{"formula": "SrIr2Ge2", "sg": "I4/mmm, #139", "xc": "r2SCAN", "imaginary part of the interband dielectric function at 3 eV": 12, "imaginary part of the interband dielectric function at 5 eV": 7.4}
{"formula": "IrPdSb", "sg": "P21/m", "xc": "r2SCAN", "N_5d(E_F) of Ir in states/(eV·Ir atom)": 0.20, "N_4d(E_F) of Pd in states/(eV·Pd atom)": 0.19, "N_5s(E_F) of Sb in states/(eV·Sb atom)": 0.036, "N_5p(E_F) of Sb in states/(eV·Sb atom)": 0.13}
{"formula": "Ca2CeF8", "sg": "C2/m", "xc": "HSE06", "calculated min. direct gap [eV]": 3.91, "calculated electronic band gap E_g with SOC included [eV]": 3.79}
{"formula": "Zn4B6O12Se", "sg": "I-43m, #217", "case": "mobile holes (h⁺)", "xc": "r2SCAN + spin-orbit coupling", "thermopower S with 1e+18 carriers/cm³ at 300 K [μV K⁻¹]": 740, "thermopower S with 1e+19 carriers/cm³ at 300 K [μV K⁻¹]": 542, "thermopower S with 1e+20 carriers/cm³ at 300 K [μV K⁻¹]": 348, "thermopower S with 1e+21 carriers/cm³ at 300 K [μV K⁻¹]": 176}
{"formula": "Sr2Ca2IrO6", "sg": "C2", "xc": "r2SCAN", "elastic stiffness constant C46 [GPa]": 3.6}
{"formula": "SmPt2Si2", "sg": "P4/nmm, #129", "xc": "r2SCAN", "imaginary part of the interband dielectric function at 0.5 eV": 44, "imaginary part of the interband dielectric function at 0.75 eV": 27, "imaginary part of the interband dielectric function at 1 eV": 23, "imaginary part of the interband dielectric function at 1.25 eV": 22, "imaginary part of the interband dielectric function at 1.5 eV": 16, "imaginary part of the interband dielectric function at 2 eV": 9.8}
{"formula": "MgZnO2", "sg": "P4/nmm", "case": "-1.5% uniaxial strain along [100]", "xc": "r2SCAN", "total energy per atom referenced to zero strain [meV atom⁻¹]": 1.878, "σ_uniaxial (tensile > 0) [GPa]": -4.149}
{"formula": "La3ScO", "sg": "Pm-3m, #221", "xc": "LDA", "lowest ω_opt(Γ) (< 0 if imaginary) [cm-1]": 80.89}
{"formula": "C12H14N2O", "sg": "P-1, #2", "xc": "r2SCAN+rVV10", "C 2p orbital occupancy per atom": 2.7, "occupied C 2p band center relative to the valence band maximum [eV]": -5.00, "H 1s orbital occupancy per atom": 0.6, "occupied H 1s band center relative to the valence band maximum [eV]": -5.30, "O 2p orbital occupancy per atom": 4.6, "occupied O 2p band center relative to the valence band maximum [eV]": -4.46}
{"formula": "Ba5In", "sg": "P4/mmm, #123", "case": "+2.4% equibiaxial strain in (100), other strain components zero", "xc": "r2SCAN", "lowest ω_opt(Γ) (< 0 if imaginary) [cm-1]": 18.76}
{"formula": "W2MoSe6", "sg": "P-6m2", "case": "Se vacancy, site 2h at 1/3 2/3 0.41", "xc": "r2SCAN+rVV10 with HSE06 band edges", "remark": "further charges may be stable", "luminescence band width at 300 K for capture of a hole by the defect with charge -1 [eV]": 0.16}
{"formula": "CaYAg2", "sg": "P4/mmm, #123", "xc": "r2SCAN", "remark": "metallic, and in good metals electrons carry most of the heat", "K/G": 2.30, "longitudinal sound velocity v_L [km/s]": 3.70, "shear wave velocity [km/s]": 1.94, "average speed of sound [km/s]": 2.17, "Debye temperature (Θ_D) [K]": 223, "minimum phonon thermal conductivity [W/m·K]": 0.50}
{"formula": "CaP2N4", "sg": "Cc, #9", "case": "conduction electrons", "xc": "HSE06 + spin-orbit coupling", "maximum power factor per unit relaxation time (PF/τ) for Seebeck magnitudes ≥ 100 μV/K at 300 K [×10¹⁰ W/(m K² s)]": 15}
{"formula": "Hf2Rh5P", "sg": "Pbam, #55", "xc": "r2SCAN", "maximum ρλ over the transport axes [×10⁻¹⁶ Ω m²]": 347}
{"formula": "ordered Ti0.5Hf0.5Ga0.5Al0.5", "sg": "Pmmm, #47", "xc": "MACE-MPA-0 (machine-learned potential)", "lowest ω_opt(Γ) (< 0 if imaginary) [cm-1]": 113.6}
{"formula": "ordered LiTe0.5S1.5", "sg": "P21/c, #14", "xc": "r2SCAN", "remark": "without LO-TO splitting", "highest Γ-point phonon frequency [cm-1]": 383, "experiment": "highest zone-centre phonon 364 cm⁻¹ (powder, FT-Raman spectroscopy)"}
{"formula": "RbAg3Te2", "sg": "P-1, #2", "xc": "r2SCAN+rVV10", "crystallographic density D_x [g cm⁻³]": 6.55, "cohesive energy E_c [eV per atom]": 3.01}
{"formula": "a-Zr0.7Al0.3O1.85/4H-SiC", "xc": "dielectric-dependent PBE0", "remark": "a learned potential made the glass", "calculated E_g (insulator) [eV]": 6.030}
{"formula": "FeCuZn", "sg": "P4/nmm", "case": "(110) surface", "xc": "r2SCAN", "surface formation energy [J/m^2]": 1.62}
{"formula": "BaSrAsI", "sg": "R3m", "xc": "r2SCAN+rVV10 shifted to the HSE06 gap", "calculated absorption onset relative to the band gap [eV]": 0.07, "direct-transition absorption onset at α = 10 × 10⁴ cm⁻¹ [eV]": 2.59, "coefficient of direct absorption for 589 nm light [per μm]": 2.3, "ideal solar cell efficiency for a 0.5 μm thick absorber with direct absorption only [%]": 20.7}
{"formula": "ordered SnTe0.5Se0.5", "sg": "R-3m, #166", "xc": "r2SCAN+rVV10", "small-sphere absorption in water over the 400–700 nm range [μm²/μm³]": 8.4, "small-sphere absorption in water over the 700–1350 nm range [μm²/μm³]": 1.7}
{"formula": "Lu2O3 (110) on Sr2SnS4 (010), coincidence cell 2", "xc": "r2SCAN+rVV10", "W_sep [J/m^2]": 0.972, "shortest nearest-neighbor distance across the interface [Å]": 2.35, "dipole potential step across the interface [eV]": 0.0700}
{"formula": "AgHg2InSe4", "sg": "I-42m, #121", "xc": "r2SCAN+rVV10", "small-sphere absorption in water over the 400–700 nm range [μm²/μm³]": 11, "small-sphere absorption in water over the 700–1350 nm range [μm²/μm³]": 2.7}
{"formula": "HfO2", "sg": "Pca21, #29", "xc": "PBEsol0", "cell volume per atom [Å³ per atom]": 10.9, "experiment": "HfO2 (P21/c): volume 11.53 Å³/atom (diffraction)"}
{"formula": "CaZn2GaSi", "sg": "I4mm, #107", "xc": "LDA", "lowest ω_opt(Γ) (< 0 if imaginary) [cm-1]": 83.59}
{"formula": "SiO2", "sg": "C2/m, #12", "xc": "r2SCAN", "effective electron mass at 3° to the ab-plane normal [m₀]": 0.62, "electron mass transverse to that direction [m₀]": 0.67}
{"formula": "Na2HgGe", "sg": "Cmcm", "case": "(100) surface", "xc": "r2SCAN+rVV10", "electron work function [eV]": 2.68}
{"formula": "MgHfAu2", "sg": "Fm-3m, #225", "case": "at the lattice parameters of MgHfPd2", "xc": "SOGGA", "lowest ω_opt(Γ) (< 0 if imaginary) [cm-1]": 89.67}
{"formula": "Ti3Fe8Ge", "sg": "R3m, #160", "xc": "r2SCAN", "mean Bader basin volume V_Bader of Ti [Å3]": 10.7, "mean Bader basin volume V_Bader of Fe [Å3]": 13.5, "mean Bader basin volume V_Bader of Ge [Å3]": 17.7}
{"formula": "BaRhAgSn2", "sg": "I-4m2, #119", "xc": "r2SCAN", "electric field gradient V_zz at Ba [×10²¹ V/m²]": -3.61, "asymmetry parameter of the electric field gradient at Ba": 0.00, "Ba quadrupolar coupling constant C_Q (absolute value) [MHz]": 20.6, "max. NQR freq. (Ba) [MHz]": 10.3, "electric field gradient V_zz at Ag [×10²¹ V/m²]": 2.77, "asymmetry parameter of the electric field gradient at Ag": 0.00}
{"formula": "CePaCo2P2", "sg": "P-3m1, #164", "xc": "r2SCAN", "net spin moment [μB per atom]": 0.00}
{"formula": "YNiZn2", "sg": "Cmcm, #63", "xc": "r2SCAN", "remark": "metallic, and in good metals electrons carry most of the heat", "K/G": 2.93, "longitudinal sound velocity v_L [km/s]": 4.49, "shear wave velocity [km/s]": 2.18, "average speed of sound [km/s]": 2.44, "Debye temperature (Θ_D) [K]": 281, "minimum phonon thermal conductivity [W/m·K]": 0.73}